{"formula": "BeGeP2", "sg": "I-42d", "case": "-1.5% uniaxial strain along [001]", "xc": "DFT-PBEsol", "atomic volume [Å^3/atom]": 17.3}
{"formula": "BaLaCoO₄ (barium lanthanum cobalt oxide)", "sg": "I4mm", "xc": "DFT-r2SCAN", "atomic volume [Å^3/atom]": 13.5}
{"formula": "antifluorite Li₂Po", "xc": "DFT-PBE", "atomic volume [Å^3/atom]": 25.3}
{"formula": "B11 TiCu", "case": "-3.6% biaxial strain in the (110) plane", "xc": "DFT-PBEsol", "atomic volume [Å^3/atom]": 13.2, "lab value": "unstrained TiCu (P4/nmm): volume 14.22 Å³/atom (diffraction)"}
{"formula": "rock-salt ZrC", "sg": "Fm-3m", "xc": "DFT-PBEsol", "atomic volume [Å^3/atom]": 12.7, "lab value": "volume 12.98 Å³/atom (298 K, diffraction)"}
{"formula": "BPO₄", "sg": "Cc", "xc": "DFT-HSE06", "atomic volume [Å^3/atom]": 10.8, "lab value": "BPO4 (P3121): volume 9.48 Å³/atom (diffraction)"}
{"formula": "KYS₂ (potassium yttrium sulfide)", "sg": "R-3m", "xc": "rVV10", "atomic volume [Å^3/atom]": 25.9, "lab value": "volume 25.54 Å³/atom (293 K, diffraction)"}
{"formula": "Th3O4NF", "sg": "P3m1", "xc": "DFT-HSE06", "atomic volume [Å^3/atom]": 14.8}
{"formula": "body-centered cubic Nb", "xc": "DFT (LDA)", "atomic volume [Å^3/atom]": 17.1, "lab value": "volume 17.98 Å³/atom (diffraction)"}
{"formula": "Ruddlesden-Popper Ba₂PbO₄", "xc": "r2SCAN+rVV10", "atomic volume [Å^3/atom]": 17.6, "lab value": "volume 17.44 Å³/atom (diffraction)"}
{"formula": "NaY₆CoI₁₂ (sodium yttrium cobalt iodide)", "sg": "R-3", "xc": "r2SCAN+U+rVV10", "atomic volume [Å^3/atom]": 36.3}
{"formula": "hawleyite (CdS)", "xc": "PBE+D3(BJ)", "atomic volume [Å^3/atom]": 25.3, "lab value": "volume 24.81 Å³/atom (diffraction)"}
{"formula": "AgZnPS4", "sg": "I-4", "xc": "DFT-PBEsol", "atomic volume [Å^3/atom]": 21.4, "lab value": "AgZnPS4 (Pna21): volume 20.59 Å³/atom (diffraction)"}
{"formula": "KLaTcO₄ (potassium lanthanum technetium oxide)", "sg": "P4/nmm", "xc": "r2SCAN+rVV10", "atomic volume [Å^3/atom]": 14.5}
{"formula": "NiZrTe (nickel zirconium telluride)", "sg": "I4/mmm", "xc": "r2SCAN+rVV10", "atomic volume [Å^3/atom]": 21.6}
{"formula": "Tl2GeSe3", "sg": "P-1", "xc": "HSEsol", "atomic volume [Å^3/atom]": 28.9}
{"formula": "BaCoAs", "sg": "P63/mmc", "xc": "DFT-PBE", "atomic volume [Å^3/atom]": 24.2}
{"formula": "BaIn₂Te₄ (barium indium telluride)", "sg": "Cccm", "xc": "DFT-r2SCAN", "atomic volume [Å^3/atom]": 39.0}
{"formula": "Heusler ScNi2Sn", "sg": "Fm-3m", "xc": "MS2", "atomic volume [Å^3/atom]": 14.8, "lab value": "volume 15.10 Å³/atom (diffraction)"}
{"formula": "Ag", "sg": "Fm-3m", "xc": "DFT-PBE", "atomic volume [Å^3/atom]": 17.9, "lab value": "volume 17.06 Å³/atom (diffraction)"}
{"formula": "Ba₂MgAl₄Si (barium magnesium aluminum silicide)", "sg": "P4mm", "xc": "DFT-PBE", "atomic volume [Å^3/atom]": 25.7}
{"formula": "CaAlSiH", "sg": "P3m1", "case": "-3% biaxial strain in the (0001) plane", "xc": "revPBE+D3(BJ)", "atomic volume [Å^3/atom]": 15.6}
{"formula": "In₄NAs₃", "sg": "Pmm2", "case": "+1% biaxial strain in the (010) plane", "xc": "DFT (LDA)", "atomic volume [Å^3/atom]": 24.1}
{"formula": "rh-In₂O₃", "xc": "DFT-PBE", "atomic volume [Å^3/atom]": 13.5, "lab value": "volume 12.61 Å³/atom (diffraction)"}
{"formula": "intermetallic MgHgIn", "sg": "I4mm", "xc": "DFT-r2SCAN", "atomic volume [Å^3/atom]": 22.6}
{"formula": "Al₂PSb", "sg": "R3m", "xc": "DFT (LDA)", "atomic volume [Å^3/atom]": 24.0}
{"formula": "CsBeF₃ (cesium beryllium fluoride)", "sg": "Ama2", "xc": "r2SCAN0", "atomic volume [Å^3/atom]": 18.9, "lab value": "CsBeF3 (Pnma): volume 18.54 Å³/atom (diffraction)"}
{"formula": "PdAs₂ (palladium arsenide)", "sg": "Pa-3", "xc": "PET-OMAD-S (machine-learned potential)", "atomic volume [Å^3/atom]": 17.9, "lab value": "volume 17.87 Å³/atom (diffraction)"}
{"formula": "ZnWO₄ (zinc tungsten oxide)", "sg": "Cmcm", "xc": "DFT-PBE", "atomic volume [Å^3/atom]": 14.0, "lab value": "ZnWO4 (P2/c): volume 11.03 Å³/atom (diffraction)"}
{"formula": "LiMnO₂ (lithium manganese oxide)", "sg": "Pnnm", "xc": "r2SCAN+U+rVV10", "atomic volume [Å^3/atom]": 9.0, "lab value": "LiMnO2 (Pmmn): volume 9.24 Å³/atom (diffraction)"}
{"formula": "zinc-blende CdTe", "sg": "F-43m", "xc": "DFT (LDA)", "atomic volume [Å^3/atom]": 33.6, "lab value": "volume 34.01 Å³/atom (diffraction)"}
{"formula": "CaB₂O₄", "sg": "Imm2", "case": "no spin", "xc": "DFT-r2SCAN", "atomic volume [Å^3/atom]": 9.1, "lab value": "CaB2O4 (Pccn): volume 10.35 Å³/atom (diffraction)"}